Computed values

| formula | symmetry | method | remark | result | experiment |
|---|---|---|---|---|---|
| orthorhombic CrAs | - | OFR2 | - | spin moment of Cr 2.31 μB; spin moment of As 0.01 μB | ordered moment = 1.7 μB (MnP type, for Cr, double-helical magnetic order) |
| rhombohedral CrF3 | R-3c, no. 167 | HSEsol | - | spin moment of Cr 2.39 μB | ordered moment = 3 μB (for Cr, 4.2 K) |
| orthorhombic CrOCl | Pmmn, no. 59 | SCAN | - | spin moment of Cr 2.42 μB | - |
| clinopyroxene LiCrGe2O6 | P21/c, no. 14 | LDA | - | spin moment of Cr 2.21 μB | ordered moment = 2.33 μB (monoclinic pyroxene, low-temperature, powder, for Cr, neutron diffraction) |
| A15 Cr3Ir | - | PBE0 | - | spin moment of Cr 3.09 μB | - |
| monoclinic K3Cr2P3S12 | P21/c, no. 14 | PBE+D3 | it relaxed far from the starting structure | spin moment of Cr 2.55 μB | - |
| spinel ZnCr2Se4 | - | HSE | - | spin moment of Cr 3.00 μB | ordered moment = 3 μB (for Cr, 4.2 K) |
| L12 CrPt3 | Pm-3m, no. 221 | OFR2 | - | spin moment of Cr 2.80 μB; spin moment of Pt 0.04 μB | ordered moment = 2.22 μB (for Cr, 300 K, ordered alloy), ordered moment = 0.27 μB (Cu3Au (L1_2) type, for Pt, 298 K, antiparallel to Cr moment, neutron diffraction) |
| rhombohedral Sc3CrO6 | R-3, no. 148 | BEEF-vdW | - | spin moment of Cr 2.45 μB | - |